Q: What does HSE06 with spin–orbit coupling give for the GaP/GaAs<sub>0.375</sub>P<sub>0.625</sub> heterojunction (substrate: GaP(001))?
A: The conduction band offset ΔE<sub>c</sub> (positive if lower in GaP) is -0.0114 eV, the valence band offset ΔE<sub>v</sub> (positive if lower in GaAs<sub>0.375</sub>P<sub>0.625</sub>) is -0.317 eV, the calculated band gap E<sub>g</sub> of GaP is 2.22 eV and the calculated band gap E<sub>g</sub> of GaAs<sub>0.375</sub>P<sub>0.625</sub> is 1.89 eV.

Q: What does DFT (r2SCAN) give for the (010) surface of FeZn2 in Cmcm (13.9 Å film)?
A: The density of states within about 0.2 eV of the Fermi energy is 0.407 states/eV per atom, the spin polarisation of the electronic states near the Fermi level is -19.87 % and the largest on-site spin moment is 2.783 μB.

Task: estimate the r2SCAN+D3(BJ)+SOC result for D024 ZrPt<sub>3</sub>(0001) surface in P6<sub>3</sub>/mmc (20.8 Å film).
Answer: density of states within about 0.2 eV of the Fermi energy 0.305 states/eV per atom

Task: estimate the DFT (r2SCAN) result for LiEu(SO<sub>4</sub>)<sub>2</sub> in P-4n2.
Answer: ΔE<sub>hull</sub> 128 meV per atom, cohesive energy 4.66 eV per atom and volumetric mass density 3.29 g cm⁻³

Task: estimate the DFT (PBEsol) result for NiWO4 in P2/c (+3% biaxial strain in the (100) plane, other dimensions held) (remark: not the ground state; without LO-TO splitting).
Answer: highest phonon wavenumber at q = 0 (without LO–TO splitting) 799 cm⁻¹
Measurements on unstrained NiWO4 (wolframite, monoclinic P2/c) find a highest zone-centre phonon of 890 cm⁻¹ (powder, Raman spectroscopy).

Q: What does DFT (r2SCAN) give for Ca<sub>5</sub>Cu<sub>3</sub> in P4/mmm?
A: The reflectivity (450 nm) is 46 %, the reflectivity (550 nm) is 71 %, the reflectivity (633 nm) is 76 % and the reflectivity (650 nm) is 76 %.

Q: What does DFT-LDA give for Cu<sub>4</sub>Zn<sub>4</sub>Al in I4/mmm?
A: The density of states within about 0.2 eV of the Fermi energy is 0.228 states/eV per atom.

Task: estimate the r2SCAN+rVV10 result for Gd2AsIBr in P3m1.
Answer: density of states at the Fermi level with spin-orbit coupling 0.35 per eV per atom

Q: What does DFT (r2SCAN) give for K2CuAuI6 in I4/mmm?
A: The volume is 39.3 Å3/atom.

Q: What does r2SCAN+rVV10 give for I₁₄K₄La₆Os in P4/mnc?
A: The main component V<sub>zz</sub> of the EFG tensor at K is -0.90 ×10²¹ V/m², the η of the EFG at K is 0.44, the modulus of the potassium nuclear quadrupole coupling e²Qq/h is 1.31 MHz and the position of the highest-frequency peak in the potassium NQR spectrum is 0.674 MHz.

Task: estimate the r2SCAN with HSE06 band edges result for an O substitutional on As in chalcopyrite CdSiAs<sub>2</sub>.
Answer: zero-phonon line for electron capture in charge state 0 0.73 eV, relaxation energy for electron capture in charge state 0 0.63 eV, mean phonon energy ħω for electron capture at q = 0 14 meV, Huang–Rhys factor (lower bound) for electron capture in the 0 charge state 45.1 and classical CC-diagram barrier to nonradiative electron trapping by a defect of charge 0 0.00 eV

Q: What does r2SCAN with spin–orbit coupling give for RhPd<sub>14</sub>Cu in Amm2?
A: The spin-only magnetisation is 0.35 T.

Q: What does r2SCAN+rVV10 give for Cu<sub>2</sub>PdTe<sub>6</sub> in P-31m?
A: The density of states at the Fermi level with spin-orbit coupling is 0.50 per eV per atom.

Task: estimate the r2SCAN+rVV10 result for La<sub>8</sub>Sb<sub>4</sub>AsTe<sub>3</sub> in R-3m.
Answer: electronic density of states at the Fermi level N(E<sub>F</sub>) 0.40 per eV per atom

Task: estimate the r2SCAN with HSE06 band edges result for a Tm substitutional on Mg in Mg<sub>2</sub>OSe in Pmmn (site 2a at 0.25 0.25 0.17) (remark: further charges may be stable).
Answer: number of unpaired electrons outside 4f shells in charge state +1 0.00 and number of unpaired electrons outside 4f shells in charge state 0 1

Task: estimate the DFT (r2SCAN) result for Sc<sub>2</sub>NiZn<sub>3</sub> in R-3m.
Answer: C<sub>11</sub> 177 GPa, C<sub>12</sub> 76.9 GPa, C<sub>13</sub> 62.9 GPa, C<sub>33</sub> 195 GPa, C<sub>44</sub> 65.3 GPa and C<sub>14</sub> 10.8 GPa

Task: estimate the r2SCAN+D3(BJ) result for Al<sub>4</sub>Si<sub>4</sub>AsP<sub>3</sub> in Cm.
Answer: ΔH<sub>f</sub> -0.40 eV per atom

Q: What does r2SCAN with HSE06 band edges give for a K substitutional on Y in bixbyite Y<sub>2</sub>O<sub>3</sub> (site 8a at 0 0 0) (remark: further charges may be stable)?
A: The zero-phonon line for electron capture in charge state -1 is 4.15 eV, the relaxation energy for electron capture in charge state -1 is 1.14 eV, the mean phonon energy ħω for electron capture at q = -1 is 50 meV, the Huang–Rhys factor (lower bound) for electron capture in the -1 charge state is 22.9, the classical CC-diagram barrier to nonradiative electron trapping by a defect of charge -1 is 1.98 eV and the PL peak position for radiative electron capture by the -1 charge state is 3.01 eV.

Q: What does DFT (r2SCAN) give for MnPt6Cu in Fm-3m?
A: The modulus of the copper nuclear quadrupole coupling e²Qq/h is 0.848 MHz and the position of the highest-frequency peak in the copper NQR spectrum is 0.424 MHz.

Task: estimate the r2SCAN with spin–orbit coupling result for Ba2BiInO6 in Fm-3m (remark: The undoped crystal's own electrons and holes change the coefficient by 10 μV/K or more up to 10¹⁹ per cm³ at 300 K, up to 10²⁰ at 600 K and up to 10²¹ at 900 K, and the second set's often at heavier doping and lower temperature too. Those values, of which some even have their sign reversed, hang on the gap, and on giving electrons and holes the same relaxation time. r2SCAN usually makes a gap too narrow. HSE06 gives these bands a gap of 0.89 eV).
Answer: Seebeck coefficient α at 300 K without doping -129 uV/K, Seebeck coefficient α at 600 K without doping -82 uV/K and Seebeck coefficient α at 900 K without doping -73 uV/K

Task: estimate the DFT (r2SCAN) result for NiCu2 in Cmcm.
Answer: modulus of the copper nuclear quadrupole coupling e²Qq/h 1.08 MHz and position of the highest-frequency peak in the copper NQR spectrum 0.575 MHz

Task: estimate the DFT (r2SCAN) result for LaYO2Te in I4mm.
Answer: ΔH<sub>f</sub> -3.27 eV per atom

Task: estimate the hybrid DFT (HSE06) result for Nb<sub>5</sub>O<sub>12</sub>F in Pmma.
Answer: calculated E<sub>g</sub>^dir 3.81 eV and bandgap calculated with spin–orbit coupling (SOC) 3.10 eV

Task: estimate the r2SCAN+rVV10 result for GeSb<sub>2</sub>Se<sub>5</sub> in C2/m.
Answer: calculated band gap 0.22 eV